Computed values

DFT (r2SCAN) run on Y4RhSe3 (Cmmm) finished: mean atomic volume = 24.3 Å3/atom
DFT (r2SCAN) run on Mg3MnN3 (Cmcm, #63) finished: enthalpy of formation = -0.78 eV/atom
DFT (r2SCAN) run on LaSn (Cmcm, #63) finished: λ at the reflectance dip = 500 nm, R_min at the reflectivity dip = 42 %
hybrid DFT (HSE06) run on AuTeI (P2_1/c, #14) finished: computed band gap = 1.39 eV; vs experiment: optical gap = 0.9 eV (approximate value, spectral reflectance)
hybrid DFT (HSE06) run on SnVO4 (I41md) finished: computed smallest valence-to-conduction band separation at the same k-point = 2.74 eV, bandgap calculated with spin–orbit coupling (SOC) = 2.74 eV
DFT (r2SCAN) run on polonium(IV) oxide (Fm-3m, #225) finished: mean atomic volume = 13.5 Å3/atom; vs experiment: volume = 15.33 Å³/atom (diffraction)
r2SCAN+rVV10 run on C20H20I3N4O2Re (P-1) finished: effective mass of electrons at an angle of 12° to [1−11] = 4.4 m_e, effective mass of electrons at an angle of 19° to [110] = 23 m_e, effective mass of electrons at an angle of 8° to [011] = 31 m_e
r2SCAN+rVV10 run on TlAgSbBr6 (P-31c, #163) finished: n(Tl 6s) per atom summed over filled states = 1.7, occupied Tl 6s band centre relative to EF = -4.31 eV, n(Tl 6p) per atom summed over filled states = 1.0, n(Ag 4d) per atom summed over filled states = 9.8, occupied Ag 4d band centre relative to EF = -2.63 eV, n(Sb 5s) per atom summed over filled states = 1.9